DFT results

Crystal & Symmetry & System & Theory & Remark & Result & expt. \\
\hline
CaRu2As2 & I4/mmm, #139 & - & HSE06 + SOC & - & thermoelectric power of the undoped crystal at room temperature with density-of-states scattering -2 μV K⁻¹; thermoelectric power of the undoped crystal at 600 K with density-of-states scattering -4 μV K⁻¹; thermoelectric power of the undoped crystal at 900 K with density-of-states scattering -7 μV K⁻¹ & - \\
KCuSbBr6 & C2 & - & r2SCAN+rVV10 shifted to the HSE06 gap & - & long-wavelength index of refraction 2.10; clamped-ion dielectric permittivity ε(∞) 4.40; RI at 589 nm 2.12; double refraction at long wavelengths 0.135; birefringence value (Δn) at λ = 589 nm 0.263; direct optical absorption onset E_onset at 1 μm⁻¹ 1.48 eV & - \\
BaSr2Al & P4/mmm, #123 & - & r2SCAN & - & ħω_p 2.86 eV; root-mean-square Fermi velocity 4.77 ×10⁵ m/s; interconnect figure of merit ρλ 30.6 ×10⁻¹⁶ Ω m²; minimum plasma frequency 0.49 eV; largest principal value of ωp 3.48 eV; resistivity–mean free path product along the best axis 20.7 ×10⁻¹⁶ Ω m² & - \\
Im-3m Li(111)/I4mm Pb2ZrTiO6(110) [perovskite (100)] stack & - & - & r2SCAN+rVV10 with HSE06 band edges & this method failed a lab check: a barrier's change between two metals on one substrate & p-SBH 2.72 eV & - \\
Ce2SeCl2 & R-3m, #166 & - & r2SCAN+rVV10 & - & 5d orbital population per Ce atom (occupied states) 1.9; occupied Ce 5d band center relative to the Fermi level -3.58 eV; 4f orbital population per Ce atom (occupied states) 1.3; occupied Ce 4f band center relative to the Fermi level -0.63 eV; 4p orbital population per Se atom (occupied states) 4.3; occupied Se 4p band center relative to the Fermi level -4.63 eV & - \\
Cs2GeI4 & I4/mmm & neutral Ge-on-I antisite (next to 2 Ge), 35-atom cell & PBEsol & - & cell spin magnetic moment 1 μB; maximum local spin moment 0.343 μB & - \\
Ra2In2O5 & Ima2, #46 & - & r2SCAN shifted to the HSE06 gap & - & index of refraction along a at a wavelength of 589 nm 2.21; n (E ∥ b, λ = 589 nm) 2.12; index of refraction along c at a wavelength of 589 nm 2.11 & - \\
non-crystalline 61.4HfO2-13.6Nb2O5-25ZrO2 (mol%) & - & - & r2SCAN+rVV10 & a learned potential made the glass; this method failed its lab check; its conductivities tend to be low & vibrational thermal conductivity at 100 K in the Allen–Feldman model 0.417 W/(m K); vibrational thermal conductivity at 150 K in the Allen–Feldman model 0.586 W/(m K); vibrational thermal conductivity at 200 K in the Allen–Feldman model 0.714 W/(m K); vibrational thermal conductivity at 250 K in the Allen–Feldman model 0.807 W/(m K); vibrational thermal conductivity at 400 K in the Allen–Feldman model 0.960 W/(m K); vibrational thermal conductivity at 500 K in the Allen–Feldman model 1.01 W/(m K) & - \\
HfSiO4 & I41/amd, #141 & Al_Si–Y_Hf complex & HSE06 & the host may rearrange around Al_Si–Y_Hf(+1) & binding energy (> 0 is attractive) for EF at the VBM 0.56 eV & - \\
boehmite (AlO(OH)) & Cmc21, #36 & - & r2SCAN and r2SCAN+rVV10 & - & clamped-ion dielectric permittivity ε(∞) 2.74; ε_ion 4.41; refr. index 1.66; birefringence δ 0.027; R (below Eg) 0.061; electronic polarizability 2.78 Å³ per formula unit & refractive index 1.646 (at 589 nm, least principal value, optical mineralogy); AlO(OH) (diaspore, Pnma): size of the birefringence 0.048 (single crystal, at 589 nm) \\
ZrCoRu2C & P4/mmm, #123 & - & r2SCAN + SOC & - & local orbital moment on Co for spin quantisation along the c axis 0.037 μB; local orbital moment on C for spin quantisation along the c axis 0.002 μB; Zr orbital moment for magnetization along the a axis -0.003 μB; C orbital moment for magnetization along the a axis -0.001 μB & - \\
Pd9Ga2Sb & P4/mmm & - & r2SCAN & - & Re εr at 633 nm wavelength -7.9; Im(ε) at 633 nm 31 & - \\